Computed values

PtSe2 (Pbca) by hybrid DFT (HSE06) -> theoretical 1L band gap 2.49 eV
InGaPBi (P222_1) by PET-OMAD-S (machine-learned potential) -> lowest zone-center optical phonon frequency (negative if imaginary) 32.11 cm-1
NaGdCl4 (P-1), at 300 kelvin by r²SCAN+rVV10 -> 50% thermal conductivity accumulation frequency at 100 nm grain size 37 cm-1, 90% thermal conductivity accumulation frequency at 100 nm grain size 179 cm-1
Mg4Pd2In3 (C2/m) by DFT (r2SCAN) -> principal component of the electric field gradient at the palladium site 3.54 ×10²¹ V/m², asymmetry parameter η of the Pd EFG tensor 0.46, Pd quadrupolar coupling constant C_Q (absolute value) 56.5 MHz, frequency of the uppermost Pd NQR line 16.3 MHz
Aurivillius-phase Bi2W2O9 (Pbcn) by DFT (r2SCAN) -> volume 13.6 A^3/atom; vs measured: volume 13.41 Å³/atom (298 K, diffraction)
(10-10) BaZnO2 surface (P3_121), O-terminated, with Ba beneath, from the bulk band edges by hybrid DFT (HSE06) -> valence band maximum below the vacuum level 5.20 eV
Ba2V2O5 (P4/mmm) by r²SCAN+U -> principal component of the electric field gradient at the vanadium site -2.68 ×10²¹ V/m², asymmetry parameter η of the V EFG tensor 0.00, V quadrupolar coupling constant C_Q (absolute value) 3.37 MHz, frequency of the uppermost V NQR line 0.722 MHz
GdNiAl2 (Cmcm), 155Gd Mössbauer parameters by DFT (r2SCAN) -> gadolinium isomer shift δ_IS (rel. to source in SmPd3 matrix) 0.35 mm/s, quadrupole coupling eQV_zz at the Gd site -6.45 mm/s, principal component of the electric field gradient at the gadolinium site -14.6 ×10²¹ V/m², asymmetry parameter η of the Gd EFG tensor 0.95
Y5Ir2Zn (I4/mcm) by DFT (r2SCAN) -> 4d-projected electron count per Y site in the occupied bands 2.1, centre of gravity of the occupied Y 4d states with respect to the Fermi energy -2.07 eV, 5d-projected electron count per Ir site in the occupied bands 8.1, centre of gravity of the occupied Ir 5d states with respect to the Fermi energy -2.79 eV, 3d-projected electron count per Zn site in the occupied bands 9.9, centre of gravity of the occupied Zn 3d states with respect to the Fermi energy -7.11 eV
Sr2Pd2Pb (C2/c) by DFT (r2SCAN) -> plasma energy 2.67 eV, rms band velocity at the Fermi level 3.35 ×10⁵ m/s, bulk resistivity × electron mean free path 25.5 ×10⁻¹⁶ Ω m², ω_p,min 2.41 eV, maximum plasma frequency 3.11 eV, ρλ along the most favorable axis 21.6 ×10⁻¹⁶ Ω m²
SrGa2SiO6 (C2/c) by DFT (r2SCAN) -> energy separation between the two highest valence bands 0.25 eV
CsDyZnTe3 (Cmcm) by r²SCAN+rVV10 -> volume 35.4 A^3/atom; vs measured: volume 35.46 Å³/atom (153 K, diffraction)
KNaPbS2 (C2/m) by hybrid DFT (HSE06) -> theoretical E_gap 2.33 eV
MgLu2TiO6 (P21/c) by r²SCAN+rVV10 -> direction-averaged hole mass m_h (harmonic mean) 1.353 mₑ
PbSi8C (R3m) by GFN1-xTB (tight binding) -> volume 21.3 A^3/atom
C18H24N2O4 (P-1) by r²SCAN+rVV10 -> 2p-projected electron count per N site in the occupied bands 3.6, VBM-referenced center of mass of the occupied N 2p partial DOS -3.51 eV